{"formula": "FePt", "sg": "#8", "lab value": "FePt (P4/mmm): formation enthalpy -45.9 kJ/mol; FePt (P4/mmm): density 15.5 g/cm³ (equiatomic permanent-magnet alloy)", "xc": "DFT (r2SCAN)", "hull distance [meV/atom]": 92, "cohesive energy Ec [eV per atom]": 5.42, "total density of states (TDOS) at EF [per eV per atom]": 0.63, "band-structure Sommerfeld coefficient γ_band [mJ/(mol K²)]": 2.96, "density [g/cc]": 14.84, "DFT+SOC formation energy [eV per atom]": -0.235}
{"formula": "La5Sc", "sg": "#65", "xc": "DFT (r2SCAN)", "hull distance [meV/atom]": 35, "cohesive energy Ec [eV per atom]": 3.91, "total density of states (TDOS) at EF [per eV per atom]": 1.16, "band-structure Sommerfeld coefficient γ_band [mJ/(mol K²)]": 16.38, "density [g/cc]": 5.75}
{"formula": "BaRuGe3", "sg": "#107", "xc": "DFT (r2SCAN)", "hull distance [meV/atom]": 120, "cohesive energy Ec [eV per atom]": 4.39, "total density of states (TDOS) at EF [per eV per atom]": 0.54, "band-structure Sommerfeld coefficient γ_band [mJ/(mol K²)]": 6.40, "density [g/cc]": 7.07}
{"formula": "Pt7Ni2", "sg": "P-31m", "xc": "PBEsol+DMFT", "γ [mJ/(mol K²)]": 62.316}
{"formula": "NiVSe4", "sg": "#10", "xc": "r2SCAN+rVV10", "hull distance [meV/atom]": 70, "cohesive energy Ec [eV per atom]": 3.97, "total density of states (TDOS) at EF [per eV per atom]": 0.38, "band-structure Sommerfeld coefficient γ_band [mJ/(mol K²)]": 5.34, "density [g/cc]": 5.80}
{"formula": "Dy3NiAlS7", "sg": "#173", "xc": "DFT (r2SCAN)", "vibrational contribution to the entropy at 50 K [J/(mol K)]": 36, "vibrational contribution to the entropy at 100 K [J/(mol K)]": 114, "vibrational contribution to the entropy at 200 K [J/(mol K)]": 256, "vibrational contribution to the entropy at 298 K [J/(mol K)]": 358, "vibrational contribution to the entropy at 600 K [J/(mol K)]": 556, "vibrational contribution to the entropy at 1000 K [J/(mol K)]": 706}
{"formula": "vacancy-ordered double perovskite Cs2TiCl6", "xc": "r2SCAN+rVV10", "vibrational contribution to the entropy at 50 K [J/(mol K)]": 62.1, "vibrational contribution to the entropy at 100 K [J/(mol K)]": 146.7, "vibrational contribution to the entropy at 200 K [J/(mol K)]": 270.0, "vibrational contribution to the entropy at 298 K [J/(mol K)]": 352.8, "vibrational contribution to the entropy at 600 K [J/(mol K)]": 504.9, "vibrational contribution to the entropy at 1000 K [J/(mol K)]": 618.3}
{"formula": "TaNbWMo3", "sg": "P21/m", "xc": "DFT (r2SCAN)", "hull distance [meV/atom]": 47, "cohesive energy Ec [eV per atom]": 6.64, "total density of states (TDOS) at EF [per eV per atom]": 0.47, "band-structure Sommerfeld coefficient γ_band [mJ/(mol K²)]": 6.66, "density [g/cc]": 12.61, "DFT+SOC formation energy [eV per atom]": -0.097}